Simulation summary

barium calcium tungsten oxide (Ba2CaWO6) [I4/m, no. 87], point defect Ba_Ca | r2SCAN with HSE06 band edges | ZPL energy for electron capture by the +1 charge state: 3.11 eV | Franck–Condon relaxation energy on electron trapping by the +1 charge state: 1.43 eV | ⟨ħω⟩ (e⁻ capture, initial q = +1): 57 meV | configuration-coordinate crossing-point barrier for electron capture by the +1 charge state: 0.49 eV | PL peak position for radiative electron capture by the +1 charge state: 1.68 eV | photoluminescence linewidth at 300 K for recombination of a conduction-band electron with the defect in charge state +1: 0.75 eV
La-Ir-Pt compound La8Ir5Pt [I-4, no. 82] | DFT (r2SCAN) | incompressibility: 70 GPa
scandium titanium antimonide (Sc4TiSb5) [I4/mmm, no. 139] | DFT (r2SCAN) | magnetization M: 0.0 Bohr magnetons per atom
Ta-Ru-Rh-Al compound TaRu3RhAl3 [Amm2, no. 38] | DFT (PBEsol) | lowest optical-branch frequency at the BZ center (negative for an imaginary mode): 131.7 cm⁻¹ | electron-phonon coupling parameter: 0.164 | mean free path le of conduction electrons at 300 K: 16.69 nm
Ag2Te3 [Immm] | r2SCAN+rVV10 | DOS(EF) (with SOC): 0.26 per eV per atom
Ni-Rh-Zn compound Ni5Rh2Zn [Fmmm, no. 69] | DFT (r2SCAN) | magnetization M: 0.6 Bohr magnetons per atom
Ti2NbB4 [Immm], neutral B vacancy (3-fold site), 35-atom cell, from the pure elements | N12 (remark: doubtful: it includes the strain energy of another functional's geometry) | formation energy E_f: 3.2 eV
NpTe2I2 [C2/m, no. 12] | r2SCAN+rVV10 | formation enthalpy: -0.9 eV per atom
Ca2HfWO6 [P21/c] | r2SCAN+U | E_above_hull: 60 meV atom⁻¹ | D_calc: 7.21 g cm⁻³
Sr2Cu2US5 [C2/m], at 300 K | DFT (r2SCAN) | lattice contribution to the thermal conductivity parallel to a: 1.4 W/m·K | κph ∥ b: 2.8 W/m·K | κL along c: 1.5 W/m·K
cubic Na3Sb | r2SCAN+rVV10 | E_above_hull: 15 meV atom⁻¹ | cohesive energy: 2.09 eV per atom | D_calc: 3.09 g cm⁻³ | E_form (SOC): -0.546 eV per atom; vs lab value: Na3Sb (Na3As type, P63/mmc): density = 2.67 g/cm³; Na3Sb (P63/mmc): formation enthalpy = -197.5 kJ/mol (298 K)
Au12Ti28Si2C21 [P-3, no. 147] | DFT (r2SCAN) | D_calc: 8.38 g cm⁻³ | E_compound − E_competing phases: 22 meV atom⁻¹ | cohesive energy: 6.23 eV per atom | DOS at the Fermi level: 0.39 per eV per atom
ε-Cu15Si4(100) on top of tetragonal Ba2SnO4(001) | r2SCAN+rVV10 (remark: this method failed a lab check: work of separation) | ideal work of separation: 1.32 J/m2
La3MnIn3Ge2 [P-62m] | r2SCAN + spin-orbit coupling | magnetocrystalline anisotropy constant: 0.34 MJ/m³ | E_MAE: 0.49 meV per magnetic atom
calcium iridium oxide (Ca3IrO6) [R-3, no. 148] | r2SCAN, by a search for non-collinear orders | net magnetisation with non-collinear spins allowed: 0.00 μB per formula unit
CsK2HoP2O8 [P-3m1, no. 164], point defect N_O, Wyck. 6i, x/a = 0.18, y/b = 0.82, z/c = 0.66 | r2SCAN with HSE06 band edges | photoluminescence linewidth at 300 K for recombination of a conduction-band electron with the defect in charge state 0: 0.78 eV
Mn-Ga-Sn compound MnGaSn [I4mm, no. 107] | DFT (PBEsol) (remark: not the ground state) | lowest optical-branch frequency at the BZ center (negative for an imaginary mode): 120.5 cm⁻¹
cerium manganese boride (Ce5Mn2B6) [R-3m, no. 166] | DFT (r2SCAN) | resistivity–mean free path product along the worst axis: 55.7 ×10⁻¹⁶ Ω m²
strontium ruthenium gold nitride (Sr2RuAuN) [P4/mmm, no. 123] | DFT (r2SCAN) | T_lum (film thickness 10 nm): 43 % | width of the hyperbolic region: 0.00 eV | average interband ε₂ between 800 and 2500 nm: 21
bismuth titanium oxide (Bi2Ti2O7) [P21, no. 4], (001) surface | DFT (r2SCAN) | surface energy γ: 0.5 J/m2
thorium ruthenium silicide (ThRu3Si2) [P6/mmm, no. 191] | DFT (r2SCAN) | ωp: 4.70 eV | RMS Fermi velocity: 5.19 ×10⁵ m/s | product of electrical resistivity ρ and carrier mean free path λ: 12.9 ×10⁻¹⁶ Ω m² | minimum plasma energy ħω_p: 2.59 eV | ωp,max: 7.26 eV | resistivity–mean free path product along the best axis: 6.01 ×10⁻¹⁶ Ω m²
Cu2Hg0.75Mn0.25SnS4 [I-42m, no. 121], substitutionally disordered alloy | DFT (r2SCAN) | formation enthalpy: -0.4 eV per atom
silver mercury indium telluride (Ag3Hg2In3Te8) [P-4, no. 81] | r2SCAN+rVV10 | E_above_hull: 3 meV atom⁻¹ | cohesive energy: 2.72 eV per atom | D_calc: 6.43 g cm⁻³ | E_form (SOC): -0.282 eV per atom
calcium iron nickel germanide (Ca2FeNi3Ge4) [P-4m2, no. 115], (001) surface, Ca-terminated, with Ge beneath | DFT (r2SCAN) | work function: 2.6 eV